Na$_{4}$P$_{2}$S$_{6}$ (sodium hexathiohypodiphosphate) in C2/m | r2SCAN | cell volume per atom 22.7 Å³ per atom
AlN (aluminum nitride), P = 4.5 GPa | PBE | cell volume per atom 10.4 Å³ per atom [measured: AlN (P63mc) at ambient pressure: volume = 10.43 Å³/atom (diffraction)]
iodargyrite (silver iodide), P = 2 GPa | PBE | cell volume per atom 34.1 Å³ per atom [measured: AgI (P63mc) at ambient pressure: volume = 34.03 Å³/atom (diffraction)]
KPF$_{6}$ (potassium hexafluorophosphate) in P4/nmm | r2SCAN+rVV10 | cell volume per atom 14.2 Å³ per atom [measured: KPF6 (Pa-3): volume = 14.32 Å³/atom (diffraction)]
NiAs-type SnCu, under uniaxial strain of +1% in the [0001] direction | LDA | cell volume per atom 17.8 Å³ per atom [measured: unstrained SnCu (P63/mmc): volume = 19.33 Å³/atom (diffraction)]
Cs$_{2}$PbCdBr$_{6}$ in Fm$\bar{3}$m | r2SCAN+rVV10 | cell volume per atom 36.7 Å³ per atom
B$_{2}$AsSb in R3m, under uniaxial strain of +0.75% in the [0001] direction | PBEsol | cell volume per atom 15.8 Å³ per atom
HgTe in F-43m | PBE+D3(BJ) | cell volume per atom 35.0 Å³ per atom [measured: volume = 34.01 Å³/atom (diffraction)]
CuAl2-type Ta$_{2}$Ni in I4/mcm | PBEsol | cell volume per atom 15.2 Å³ per atom [measured: volume = 15.55 Å³/atom (diffraction)]
PtHfSe2S2 in R-3m | r2SCAN+D4 | cell volume per atom 22.9 Å³ per atom
AuGaO$_{2}$ in R$\bar{3}$m | PET-OMAD-S (machine-learned potential) | cell volume per atom 11.9 Å³ per atom
AgTeS in P2/m | r2SCAN | cell volume per atom 25.4 Å³ per atom